Simulation summary

TiV$_2$O$_4$ (Imma); r²SCAN+U; volume 11.1 Å³ per atom
beta′-CuZn; PBE+D3(BJ); volume 12.4 Å³ per atom [lab value: volume 12.77 Å³/atom (diffraction)]
Cs4HgTe2I2 (I4/mmm); r²SCAN+rVV10; net moment 0.00 μB per atom
alpha-Mg; r²SCAN; resistivity at 300 K 4.2 μΩ cm [lab value: resistivity 4.45 μΩ cm (hexagonal, 298 K)]
LiCuHfS$_3$ (Cmc2$_1$); r²SCAN; mean electron mass 0.65 electron masses
ThNi (Pnma); GGA-PBE; density 11.16 g/cm³; energy above competing phases 6 meV/atom; cohesive energy 5.96 eV/atom; states at Fermi level 0.99 per eV per atom
BaPb$_3$ (R-3m), -2.25% isotropic strain within the (0001) plane; GGA-PBEsol (remark: doubtful); energy relative to the unstrained cell 7.150 meV/atom
Ca$_2$Sn$_2$S$_3$I$_2$ (P-3m1); G0W0 with spin-orbit coupling; computed band gap 1.50 eV
KCu3O2 (P-3m1); r²SCAN; density 3.98 g/cm³; energy above competing phases 42 meV/atom; cohesive energy 3.80 eV/atom
MnAlB4 (P6/mmm); r²SCAN; net moment 0.00 μB per atom
Co$_2$AlSi$_2$ (Cmcm); r²SCAN; density 5.52 g/cm³; cohesive energy 4.90 eV/atom; states at Fermi level 0.329 per eV per atom
SrBi$_2$Al$_2$O$_7$ (I4/mmm); r²SCAN; net moment 0.00 μB per atom
ZrS (P4/nmm); PW91+SOC; density of states within about 0.2 eV of the Fermi level 0.621 states/eV per atom; mean Fermi velocity 5.420 10⁵ m/s
Hf2SnGeO8 (Immm); GGA-PBEsol (remark: doubtful: it includes the strain energy of another functional's geometry); energy of mixing from HfGeO4 and HfSnO4 in the Cmmm structure 3.065 meV/atom
AlN, +2.4% isotropic strain within the (0001) plane; PET-OMAD-S (machine-learned potential); energy relative to the unstrained cell 15.54 meV/atom; mean in-plane stress, positive in tension 9.476 GPa
rocksalt KF, at 3 GPa; GGA-PBEsol; volume 17.3 Å³ per atom [lab value: KF (Fm-3m) at ambient pressure: volume 19.11 Å³/atom (diffraction)]
NiPtAg$_6$Cu$_8$ (Pm), +1.2% isotropic strain within the (010) plane; PET-OMAD-S (machine-learned potential); energy relative to the unstrained cell 2.786 meV/atom; mean in-plane stress, positive in tension 2.699 GPa
MoO$_3$ (Cmcm); r²SCAN; density 4.58 g/cm³; energy above competing phases 52 meV/atom; cohesive energy 5.56 eV/atom [lab value: MoO3 (orthorhombic, Pnma): cohesive energy 2136 kJ/mol (atomization energy at 0 K); MoO3 (rhombic, Pnma): density 4.7 g/cm³]
Rb$_2$MgMnF$_6$ (P4/mmm); HSE; narrowing of the HSE06 gap on aligning the spins 0.91 eV; HSE06 gap with parallel spins 5.12 eV
K$_3$Na$_2$AlO$_4$ (P1); r²SCAN+U ΔSCF, scaled to measurement; estimated energy of Eu²⁺'s lowest 4f-5d absorption 1.54 eV
rocksalt MgS, uniaxial strain ∥ [110]: +1.5%; HSE06@PBE; computed smallest direct gap 4.780 eV
CoI2, sheet, two layers, turned 180°, I over I; HSE (remark: doubtful: this k-mesh is coarse for a metal); work function 5.41 eV
Sr$_2$PbWO$_6$ (P2$_1$/c); r²SCAN; mean electron mass 0.60 electron masses
TiRh3 (Pm-3m); BLYP; density of states within about 0.2 eV of the Fermi level 0.896 states/eV per atom; mean Fermi velocity 4.177 10⁵ m/s
Cs$_3$HgCd$_2$As$_3$ (P-62m); HSEsol; computed least direct gap 0.20 eV; density 5.73 g/cm³
RhO(OH) (Pmn2$_1$); r²SCAN+rVV10, harmonic; lowest optical phonon at Γ (negative if imaginary) by r2SCAN 207 cm⁻¹; highest phonon at Γ without the LO shift by r2SCAN 1698 cm⁻¹; lowest phonon among the waves that double the cell (negative if imaginary) by r2SCAN 129 cm⁻¹; most imaginary phonon (negative, or 0 if there is none) by r2SCAN 0 cm⁻¹; top of the phonon spectrum by r2SCAN 1890 cm⁻¹; mean phonon frequency by r2SCAN 696 cm⁻¹
Li$_2$Zn$_3$H (P-3m1); r²SCAN; density 4.81 g/cm³; energy above competing phases 106 meV/atom; cohesive energy 1.81 eV/atom; states at Fermi level 0.20 per eV per atom
ordered Ga$_{0.5}$Al$_{0.5}$N (P4/mmm); r²SCAN; computed smallest direct gap 2.905 eV
W$_2$Ir$_6$B (P-3m1); r²SCAN; net moment 0.00 μB per atom
Ac3Au3Sb4 (I-43d); r²SCAN+rVV10; volume 28.1 Å³ per atom
Ta$_4$GaC$_3$ (P3m1); r²SCAN; computed band gap 0.00 eV
Ba$_2$ZrSnO$_6$ (Fm-3m), +1.2% shear, axes [001] and [110]; r²SCAN; lowest optical phonon at the zone centre (negative if imaginary) 78.10 cm⁻¹; mean electronic relative permittivity 4.275; long-wavelength refractive index (mean over directions) 2.068